Calculations on CrNbO<sub>4</sub> in Cmmm with r2SCANh yield an E<sub>g</sub> (r2SCANh) of 1.78 eV and a r²SCANh direct–fundamental gap difference of 0.03 eV. Measurements on CrNbO4 (alloy, P42/mnm) find a band gap of 2.39 eV (UV-vis diffuse reflectance). Calculations on CsFeO<sub>2</sub> in I-42d with r2SCANh yield an E<sub>g</sub> (r2SCANh) of 4.23 eV. With r2SCANh, we obtain for orthorhombic SrCuO<sub>2</sub> an E<sub>g</sub> (r2SCANh) of 2.65 eV and a r²SCANh direct–fundamental gap difference of 0.02 eV. In the lab, SrCuO2 (Cmcm) shows a band gap of 1.42 eV (single crystal, 300 K, polarized absorption). Calculations on TiOCl in Pmmn with r2SCANh yield an E<sub>g</sub> (r2SCANh) of 1.64 eV and a r²SCANh direct–fundamental gap difference of 0.06 eV. As measured, it has a band gap of 2.0 eV (orthorhombic FeOCl type, optical spectroscopy).